| Formula | Symmetry | System | Theory | Remark | E_form [eV per atom] | observed |
|---|---|---|---|---|---|---|
| Hf5CoRh4 | P4/mmm | - | r2SCAN meta-GGA | - | -0.8 | - |
| CsHF2 | P6_3/mmc | - | HSE06 hybrid DFT | - | -2.3 | CsHF2 (I4/mcm): formation enthalpy = -923.9 kJ/mol (298.15 K, evaluated thermochemical table) |
| Hf2Rh2Au | P4/mbm | - | r2SCAN meta-GGA | - | -0.8 | - |
| Ga2AlN3 | Cm | Cm order with 50% unlike pairs | DFT (PBEsol) | - | -0.9 | - |
| VPt2Sb3 | P-6m2 | - | r2SCAN+rVV10 | - | -0.3 | - |
| ordered K0.5Na0.5CuTe0.5Se0.5 | C2/m | - | DFT-LDA | doubtful: it includes the strain energy of another functional's geometry | -0.6 | - |
| OsCl5 | P-1 | - | r2SCAN+rVV10 | - | -0.7 | - |
| NiPtCuSn | F-43m | - | r2SCAN meta-GGA | - | -0.2 | - |
| SrPdCuGe2 | I-4m2 | - | DFT (PBEsol) | - | -0.6 | - |
| NaYSi2O6 | C2/c | - | r2SCAN meta-GGA | - | -3.2 | - |
| Ho2NiGe6 | Amm2 | - | r2SCAN meta-GGA | - | -0.5 | - |
| Lu2NiSn6 | Cmmm | - | r2SCAN meta-GGA | - | -0.4 | - |
| La4ZrZn5 | P4/mmm | - | r2SCAN meta-GGA | - | -0.3 | - |
| Ca3LaPt2 | Pmc21 | - | r2SCAN meta-GGA | - | -0.8 | - |
| Sr3OTe2 | P-3m1 | - | DFT (PBEsol) | - | -1.9 | - |
| LaBiTe | P4/nmm | - | r2SCAN+rVV10 | - | -1.4 | - |
| CaY2Zn2 | P4/mbm | - | r2SCAN+rVV10 | doubtful: it includes the strain energy of another functional's geometry | -0.2 | - |
| Pr6N3S4Br | Pnma | - | r2SCAN meta-GGA | - | -2.1 | - |
| Pd3PtIn4 | Im-3m | - | r2SCAN meta-GGA | - | -0.5 | - |
| Na3Cr3TaSe8 | R-3m | - | r2SCAN meta-GGA | - | -1.0 | - |
| Sr3Ni3Ga8 | Immm | - | r2SCAN meta-GGA | - | -0.4 | - |
| TlPbI3 | I4/mcm | - | HSE06 hybrid DFT | - | -0.8 | - |
| Ni3Cu4Zn | C2/m | - | r2SCAN meta-GGA | - | 0.0 | - |
| ScInTeSe | Pc | m/n superlattice, m = 2, n = 2 | PET-OMat-S (machine-learned potential) | - | -1.0 | - |
| Sc2ZnIn2 | Amm2 | - | r2SCAN meta-GGA | - | -0.5 | - |
| Ca3PdSn3 | C2/m | - | r2SCAN meta-GGA | - | -0.8 | - |
| AgGaP2Se5S | P1 | - | rev-vdW-DF2 | - | -0.2 | - |
| La2MgNi3P4 | P-4m2 | - | r2SCAN meta-GGA | - | -1.0 | - |
| BaTa2O6 | P-31m | - | HSE06 hybrid DFT | - | -3.1 | - |
| Mg6IrZn | I4/mmm | - | SCAN | doubtful: it includes the strain energy of another functional's geometry | -0.2 | - |
| ZrIrCo4 | F-43m | - | r2SCAN meta-GGA | - | -0.3 | - |
| SbGaS3 | R3c | - | HSE06 hybrid DFT | - | -0.3 | - |